At the PET-MAD-S 1.6 (machine-learned potential) level, Cs$_6$Sn$_2$Bi$_5$Sb (space group P1) shows an average volume per atom of 48.0 A^3/atom.
At the PET-OMat-S (machine-learned potential) level, Ag$_2$HgGeS$_2$Te$_2$ (space group C2) shows an average volume per atom of 28.3 A^3/atom.
According to r²SCAN+rVV10, Sc$_4$BiSbTe$_2$ (space group P2/m) has an average volume per atom of 25.6 A^3/atom.
According to HSE, K2PbBr6 (space group I4/m) has an average volume per atom of 35.6 A^3/atom.
At the r²SCAN+rVV10 level, CaIrSn (space group Pnma) shows an average volume per atom of 21.5 A^3/atom.
According to r²SCAN, CaMg$_2$Bi$_2$ (space group P$\bar{3}$m1) (+1.5% isotropic strain within the (0001) plane) has an average volume per atom of 30.7 A^3/atom. As measured, unstrained CaMg2Bi2 (P-3m1) has a volume of 29.57 Å³/atom (173 K, diffraction).
According to Stillinger-Weber (force field), Cd2Hg3Te5 (space group Imm2) has an average volume per atom of 33.8 A^3/atom.
At the HSE level, CsLiCdSe$_2$ (space group C2) shows an average volume per atom of 29.0 A^3/atom.
At the r²SCAN level, Co$_2$MnAl (space group P4/mmm) shows an average volume per atom of 11.7 A^3/atom.
At the LDA level, AuCd-type MoIr shows an average volume per atom of 14.4 A^3/atom. Measurements on MoIr (Pmma) find a volume of 14.64 Å³/atom (diffraction).
According to r²SCAN, LaTiPt$_2$Al (space group I$\bar{4}$m2) has an average volume per atom of 20.1 A^3/atom.
According to PET-OMat-S (machine-learned potential), BaAuSn (space group Imm2) has an average volume per atom of 30.2 A^3/atom.